Simulation summary

Crystal; Symmetry; System; measured; Method; Remark; Result
L12 Pt3In; Pm-3m; -0.5% biaxial strain in the (001) plane; -; DFT (r2SCAN); -; "density of states within about 0.2 eV of the Fermi level 0.707 states/eV per atom; mean Fermi velocity 4.203 10⁵ m/s; Drude plasma energy (mean over directions) 5.046 eV; Drude plasma energy (in the basal plane) 5.101 eV; Drude plasma energy (along c) 4.935 eV; resistivity times mean free path, ρλ (mean over directions) 9.510 10⁻¹⁶ Ω m²"
CdI2-type GeI2; -; -; band gap = 2.59 eV (optical measurement); hybrid DFT (HSE06); -; calculated least direct gap 2.67 eV
W4Re3B3; P63mc; no spin; -; DFT (r2SCAN); -; "shear modulus 163 GPa; Young's modulus 425 GPa"
H3O3Y; P21, monoclinic; -; H3O3Y (hexagonal, P63/m): density = 3.81 g/cm³; r2SCAN+rVV10; -; "density 3.92 g/cm³; cohesive energy 4.96 eV/atom"
zinc-blende CdS; -; -1% biaxial strain parallel to (111); -; Stillinger-Weber (force field); -; "energy relative to the unstrained cell 2.185 meV/atom; mean in-plane stress, positive in tension -1.429 GPa"
Al3AsP2; P3m1, trigonal; -; -; DFT (PBEsol); without LO-TO splitting; top optical phonon 434 cm-1
Th2AlBi intermetallic; Fm-3m, cubic; -; -; DFT (r2SCAN); -; net moment 0.00 μB/atom
wurtzite ZnSe; P63mc; -; ZnSe (F-43m): thermal conductivity = 18 W/(m K) (polycrystal, CVD), thermal conductivity = 0.19 W/(cm K) (298 K); DFT (PBEsol); -; "lowest optical phonon at the zone centre (negative if imaginary) 53.27 cm⁻¹; mean lattice thermal conductivity at 300 K 16.17 W/(m K); lattice thermal conductivity across the c axis at 300 K 15.84 W/(m K); lattice thermal conductivity along the c axis at 300 K 16.83 W/(m K); mean lattice thermal conductivity at 300 K with a single isotope of each element 16.89 W/(m K)"
magnesium cadmium tungsten oxide (MgCd2WO6); R3, rhombohedral; -; -; r2SCANh; -; "calculated least direct gap 3.95 eV; density 7.63 g/cm³; energy above competing phases 21 meV/atom"
UMnAl intermetallic; Imma, orthorhombic; -; -; DFT (r2SCAN); -; volume 17.4 Å³/atom
cobalt beryllium phosphide (Co3Be2P); P212121, orthorhombic; nonmagnetic calculation; -; DFT (r2SCAN); -; energy of formation -0.27 eV/atom
LiNiPdGe; Pnma; -; -; DFT (r2SCAN); -; net moment 0.00 μB/atom
AlB2-type B2Ti; P6/mmm, hexagonal; -; volume = 8.59 Å³/atom (diffraction); DFT (r2SCAN); -; volume 8.5 Å³/atom
Li2MgS4Si; Pnma, orthorhombic; anion: S; -; DFT (r2SCAN); -; energy of hydrolysis to H2S -1.04 eV per H₂O
MgZrNi intermetallic; P4/mbm, tetragonal; -; -; DFT (r2SCAN); -; net moment 0.00 μB/atom
UZrIr6; P4/mmm; -; -; DFT (r2SCAN); -; calculated band gap 0.00 eV